Calculated properties

Within DFT (PBEsol), CsI (Fm-3m) is found to have a mean atomic volume of 55.9 Å^3/atom. In experiments on CsI (Pm-3m), the volume is 47.62 Å³/atom (diffraction).
tetragonal magnesium dihydride (at 5 GPa) was studied in MACE-MPA-0+D3(BJ) (machine-learned potential), where its mean atomic volume equals 9.0 Å^3/atom. In the lab, MgH2 (P42/mnm) at ambient pressure shows a volume of 10.27 Å³/atom (diffraction).
KPN2 (I-42d) was studied in r2SCAN meta-GGA, where its mean atomic volume equals 12.4 Å^3/atom.
CsZnCl3 (Amm2) was studied in r2SCAN meta-GGA, where its mean atomic volume equals 29.0 Å^3/atom.
monoclinic GeP (C2/m) was studied in r2SCAN+rVV10, where its mean atomic volume equals 21.4 Å^3/atom. When it is measured, the volume is 20.75 Å³/atom (90 K, diffraction).
Within r2SCAN meta-GGA, TlBaLaF6 (P-6) is found to have a mean atomic volume of 17.0 Å^3/atom.
Within HSE06 hybrid DFT, Pb4GeS5 (P1) is found to have a mean atomic volume of 26.2 Å^3/atom.
Within DFT (PBE), Na3Hg2 (P4_2/mnm) (NSP calculation) is found to have a mean atomic volume of 28.9 Å^3/atom. When Na3Hg2 (P42/mnm) is measured, the volume is 28.31 Å³/atom (diffraction).
Within r2SCAN+rVV10, LiPb2SbTe4 (C2/m) is found to have a mean atomic volume of 31.1 Å^3/atom.
Within r2SCAN meta-GGA, ReOs6 (Pnma) is found to have a mean atomic volume of 14.1 Å^3/atom.
Within r2SCAN+rVV10, vanadium(III) oxyfluoride (P2_1/c) is found to have a mean atomic volume of 10.0 Å^3/atom.
Within DFT (PBEsol), orthorhombic perovskite magnesium metagermanate is found to have a mean atomic volume of 9.2 Å^3/atom. In the lab, MgGeO3 (C2/c) shows a volume of 10.88 Å³/atom (293 K, diffraction).
Within PET-OMat-S (machine-learned potential), wurtzite MgSe (P63mc) (at 3 GPa) is found to have a mean atomic volume of 25.4 Å^3/atom.
hcp iridium was studied in DFT (PBE), where its mean atomic volume equals 14.5 Å^3/atom. Experimentally, Ir (Fm-3m) has a volume of 14.15 Å³/atom (diffraction).
Within r2SCAN+U, Ni9O10 (C2/m) is found to have a mean atomic volume of 9.4 Å^3/atom.
Within optB86b-vdW, MoSBr (F-43m) is found to have a mean atomic volume of 20.4 Å^3/atom.